DFT results

Pb3SnTe4 [R-3m]; r2SCAN+rVV10; K0 45 GPa
CrTiW [I4mm]; r2SCAN; real permittivity ε′ at 633 nm 2.9; dielectric loss factor ε″ at 633 nm wavelength 32
Ba7Bi2O2Sb [I4/mmm]; r2SCAN+rVV10; EFG Vzz (Bi) -11.9 ×10²¹ V/m²; asymmetry parameter of the electric field gradient at Bi 0.00; Bi NQCC (absolute value) 121 MHz; highest pure quadrupole resonance frequency of bismuth 20.2 MHz; EFG Vzz (O) 2.42 ×10²¹ V/m²; asymmetry parameter of the electric field gradient at O 0.00
Th(SO4)(TeO3) [P21/c]; r2SCAN; electron m* (∥ b) 3.0 m₀; electron effective mass me* at 4° from a 4.9 m₀; effective electron mass at 4° to the ab-plane normal 10 m₀
AuCuGa2O4 [P-6m2], small electron polaron; r2SCAN (remark: no self-trapped carrier was found); E_trap 0.00 eV
silver gallium germanium sulfide (AgGaGeS4) [I-4], Ag-site Sr (SrAg); r2SCAN with HSE06 band edges; unpaired-electron count n_unp at a net charge of +1 0.00; unpaired-electron count n_unp at a net charge of 0 1; unpaired-electron count n_unp at a net charge of -1 0.00; unpaired-electron count n_unp at a net charge of -3 0.00
Au2Ge2ScY [P3m1]; r2SCAN (remark: metallic, and in good metals electrons carry most of the heat); B/G ratio 2.10; longitudinal sound velocity 4.30 km s⁻¹; shear sound velocity 2.32 km s⁻¹; average speed of sound 2.59 km s⁻¹; T_Debye 285 K; lower limit of lattice thermal conductivity 0.68 W m⁻¹ K⁻¹
Ba4C2CuLiO10 [I-42m]; PBEsol; E_f -2.21 eV atom⁻¹
O5Sr2W [C2/c], +2.4% biaxial strain in the (001) plane, other dimensions held; PBEsol; calculated bandgap 2.26 eV [experiment: unstrained O5Sr2W (Pna21): band gap 4.0 eV (powder, UV-vis diffuse reflectance)]
BaLaPt2 [R-3m]; r2SCAN; ε2^inter(0.5 eV) 1.7; ε2^inter(0.75 eV) 2.0; ε2^inter(1 eV) 1.6; ε2^inter(1.25 eV) 2.4; ε2^inter(1.5 eV) 8.4; ε2^inter(2 eV) 10
Co2LaP2 [P4/nmm]; r2SCAN; ε2^inter(0.5 eV) 54; ε2^inter(0.75 eV) 32; ε2^inter(1 eV) 21; ε2^inter(1.25 eV) 15; ε2^inter(1.5 eV) 14; ε2^inter(2 eV) 15
chromium sesquiselenide (Cr2Se3) [P-31c], at 600 K; r2SCAN; percentage ratio of third-order to harmonic forces under classical thermal sampling 25; percent 4-phonon contribution to τ⁻¹ of heat-carrying phonons 7
AuPdZr4 [P4/mmm]; HSE06; lowest optical phonon frequency at Γ (imaginary shown as negative) 62.32 cm^-1
Hf2PdPt [Pmn21]; r2SCAN; σ_abs/V for a small spherical nanoparticle in water at λ = 400–700 nm 17 μm²/μm³; σ_abs/V for a small spherical nanoparticle in water at λ = 700–1350 nm 5.8 μm²/μm³
film of tetragonal Sn(100) on cubic NiAl(110), fit 2; r2SCAN+rVV10; work per unit area to separate the interface into two free surfaces 1.70 J m-2; shortest interatomic distance across the interface 2.56 Å; contact potential difference Φ(Sn) − Φ(NiAl) -0.859 eV
FeIrKP2 [I-4m2]; r2SCAN; EFG Vzz (K) -1.27 ×10²¹ V/m²; asymmetry parameter of the electric field gradient at K 0.05; K NQCC (absolute value) 1.85 MHz; highest pure quadrupole resonance frequency of potassium 0.925 MHz
monoclinic wolframite-type cupric tungstate; r2SCAN+U; shear elastic modulus 59 GPa; E 156 GPa
TaPdPtCu [I-4m2]; r2SCAN; minimum Pd–Cu interatomic distance 2.74 Å; minimum Ta–Pd interatomic distance 2.74 Å; minimum Ta–Pt interatomic distance 2.74 Å
Y in Cu; r2SCAN; dγ_SF/dc -4.246 mJ/m² per at.%; stacking fault energy at zero solute concentration 51.074 mJ/m²; change in crystal volume due to one solute atom 16.639 Å^3
Mn(NH2SO3)2·4H2O [P21/c]; r2SCAN+U+rVV10; nitrogen 2p occupation number per atom 4.2; N 2p-band center vs. VBM (occupied states) -5.57 eV; hydrogen 1s occupation number per atom 0.4; H 1s-band center vs. VBM (occupied states) -8.10 eV; manganese 3d occupation number per atom 5.2; Mn 3d-band center vs. VBM (occupied states) -1.95 eV
Cl10Cs4Mn3 [I4/mmm]; r2SCAN+U+rVV10; maximum phonon frequency 283 cm^-1; highest LO phonon frequency at Γ 265 cm^-1; average phonon frequency 125 cm^-1; first-moment Debye temperature 240 K; widest phononic band gap 0 cm^-1; zero-point energy 23.3 meV per atom
zinc blende aluminium arsenide [F-43m], C–vacancy complex (CAs–VAl); HSE06 (remark: C_As–v_Al can rearrange into a lower defect); (-/2-) charge transition level above the VBM 0.97 eV; (-/2-) charge transition level below the CBM 1.12 eV; (2-/3-) charge transition level above the VBM 1.31 eV; (2-/3-) charge transition level below the CBM 0.78 eV
NbS6Sn2 [C2/m]; rVV10; D(E) averaged from about 0.2 eV below to about 0.2 eV above EF 0.272 states/eV per atom; isotropic shear modulus μ (Hill approximation) 21.48 GPa; polycrystalline Young's modulus (Hill) 54.01 GPa; Poisson's ratio from the Hill-averaged bulk and shear moduli 0.257
V15Pt [Pm-3m]; r2SCAN; DOS at EF 1.28 per eV per atom
zinc blende GeSi; PBE0; calculated bandgap 1.76 eV [experiment: Si0.5Ge0.5 (alloy, amorphous): optical gap 1.43 eV (film, hydrogenated a-Si,Ge:H, about 50 at.% Ge, magnetron sputtered, Tauc plot)]
Ag2InSnSe4 [Pmn21]; r2SCAN+rVV10; ρλ product along the least favorable axis 960 ×10⁻¹⁶ Ω m²
K3MoN3 [Cmcm]; r2SCAN shifted to the HSE06 gap; calculated absorption onset energy minus bandgap 0.02 eV; lowest photon energy with direct absorption coefficient α_dir ≥ 10 μm⁻¹ 2.33 eV; α_direct at λ = 589 nm 0.00 per μm; ideal solar cell efficiency for a 0.5 μm thick absorber with direct absorption only 18.2 %
Ni2Pt3Ti4 [C2/m]; r2SCAN; ħω_p 2.69 eV; vF,rms 2.27 ×10⁵ m/s; product of resistivity and mean free path 17.6 ×10⁻¹⁶ Ω m²; lowest plasma frequency ωp 2.27 eV; maximum plasma energy ħω_p 3.06 eV; resistivity × MFP along the best axis 15.2 ×10⁻¹⁶ Ω m²
NbV3B4 [Cm]; PBEsol; E_f -0.83 eV atom⁻¹
film of rhombohedral RbYS2(10-14) on cubic BaSnO3(110); r2SCAN+rVV10; work per unit area to separate the interface into two free surfaces 0.816 J m-2; shortest interatomic distance across the interface 2.25 Å; interfacial dipole -0.155 eV
Sr8Ni [Fm-3m], (110) surface; r2SCAN; E_vac − EF 2.63 eV
InSeS [P21/c], at 300 K; r2SCAN+rVV10; phonon frequency below which 50% of the heat is carried for a grain size of 100 nm 42 cm^-1; phonon frequency below which 90% of the heat is carried for a grain size of 100 nm 102 cm^-1